1. cubic potassium fluorosilicate: GGA-PBE K_0 19 GPa
2. Mn₄Pt₅Ga₂ in P4mm: r²SCAN magnetization M 0.00 μB/atom
3. delafossite cuprous aluminate in R3̄m: r²SCAN average volume per atom 9.9 Å³ per atom; vs experiment: volume 10.04 Å³/atom (diffraction)
4. K₃Na₃(NO₂)Br₅ in Cm: r²SCAN D_calc 2.82 g/cc, decomposition energy ΔE_d (compound minus competing phases) 36 meV atom⁻¹, cohesive energy 3.24 eV per atom
5. Ta₃GeC in Pnma: r²SCAN D_calc 13.81 g/cc, decomposition energy ΔE_d (compound minus competing phases) 197 meV atom⁻¹, cohesive energy 7.44 eV per atom, N(E_F) 0.46 per eV per atom
6. GaAlNP in P3m1: GGA-PBEsol cell length a 3.513 Å, cell length c 11.61 Å
7. Pd₂CuIn in P3m1: GGA-PBEsol elastic stiffness c13 110.3 GPa, elastic stiffness c33 253.9 GPa, elastic stiffness c44 51.39 GPa, Drude ħω_p (rms average over x, y and z) 5.511 eV, unscreened plasma energy in the basal plane 5.716 eV, free-carrier plasma energy in the c direction 5.074 eV
8. silver(II,III) oxide (Ag₃O₄) in Cmmm: r²SCAN average volume per atom 13.2 Å³ per atom; vs experiment: Ag3O4 (P21/c): volume 12.84 Å³/atom (diffraction)
9. L12 ScPd3 in Pm-3m: GGA-PBEsol average volume per atom 15.3 Å³ per atom; vs experiment: volume 15.50 Å³/atom (diffraction)
10. InGa₂Al₂P₅ in Imm2: GGA-PBE electron band mass 0.36 m0
11. diamminenickel(II) iodide (Ni(NH₃)₂I₂) in Imm2: r2SCAN+rVV10 D_calc 3.31 g/cc, cohesive energy 3.27 eV per atom
12. cadmium hexafluorozirconate (CdZrF₆) in R3̄: r2SCAN, of the electrons alone, at long wavelengths refractive index anisotropy (Δn) 0.029, n 1.520
13. Pb5Se3Te2 in C2/m, (100) surface, 6.4 Å film: vdW-DF calculated band-gap energy 0.85 eV
14. V₆GeSe in Pm3̄: GGA-PBE average volume per atom 13.3 Å³ per atom
15. tetragonal YOCl in P4/nmm: DD-r2SCANH with spin-orbit coupling calculated band-gap energy 7.64 eV
16. NaCl-type strontium sulfide, (001) plane strained biaxially by -0.75%: PBE+D3(BJ) (remark: doubtful) electron band mass 0.41 m0
17. 3C-SiC in F-43m, +1% uniaxial strain along [110]: GW (G0W0@PBE) calculated band-gap energy 2.13 eV; vs experiment: unstrained SiC (3C, F-43m): band gap 2.39 eV (298 K)
18. Nb₄Tc₃Pd in Im3̄m: r2SCAN+rVV10, for the best-conducting or the mean polarisation lowest plasmon energy (best-conducting or mean polarization) 10.43 eV
19. CsRbCa₂H₆ in Fm3̄m: GGA-PBE E_form -0.39 eV per atom
20. rock salt sodium bromide, at a pressure of 0.5 GPa: LDA average volume per atom 24.0 Å³ per atom; vs experiment: NaBr (Fm-3m) at ambient pressure: volume 26.64 Å³/atom (diffraction)
21. CdZn2SSe2 in I-4m2: GGA-PBE elastic stiffness c13 46.87 GPa, elastic stiffness c33 77.87 GPa, elastic stiffness c44 30.77 GPa, ν (Hill average) 0.319, polycrystalline longitudinal sound velocity 4.197 km/s, shear sound speed (polycrystalline) 2.164 km/s
22. rhombohedral LaGaO3 in R-3c, temperature: 300, grain: 20: r²SCAN largest eigenvalue of κ_lat (r2SCAN, phonon BTE, T = 300 K) 4.09 W/(m·K), isotopically pure average lattice thermal conductivity at room temperature (r2SCAN, BTE) 3.51 W/(m·K), four-phonon contribution to the total scattering rate of heat-carrying phonons at room temperature (BTE, r2SCAN) 17 %, cutoff MFP giving half of the total lattice thermal conductivity at room temperature by the BTE with the r2SCAN meta-GGA 3.0 nm
23. AgAuF4 in P4/mbm: r2SCAN+rVV10 average volume per atom 14.3 Å³ per atom; vs experiment: AgAuF4 (I4/mcm): volume 15.12 Å³/atom (diffraction)
24. Rb₄K₆Tl₅Cl₁₅ in Immm: r2SCAN+rVV10 E_form -1.91 eV per atom
25. InHfTaO6 in P21: GGA-PBE D_calc 8.33 g/cc, cohesive energy 6.62 eV per atom
26. PbGeTeSe in Pmn2₁: GGA-PBE average volume per atom 29.2 Å³ per atom
27. RaBaHf2O6 in Fm-3m: HSE average volume per atom 14.8 Å³ per atom
28. alpha-cesium chloride: GGA-PBE K_0 14 GPa; vs experiment: bulk modulus 18.2 GPa (CsCl type, 300 K, adiabatic)
29. AgAu₂I₃ in C222₁: r2SCAN+rVV10 magnetization M 0.00 μB/atom
30. IrPt3B2 in Pm: LDA absorption length at 30.4 nm (TDDFT) 10.7 nm, absorption length at 58.4 nm (TDDFT) 5.2 nm, TDDFT reflectance at 30.4 nm 2.95 %, TDDFT reflectance at 58.4 nm 22.0 %
31. AlWMoNi in F4̄3m: r²SCAN lowest optical-branch frequency at the BZ center (negative for an imaginary mode) 163.6 cm^-1, total EPC strength λ 0.354, electronic mean free path at room temperature 4.080 nm
32. LaAl3 in Pm-3m: r²SCAN magnetization M 0.00 μB/atom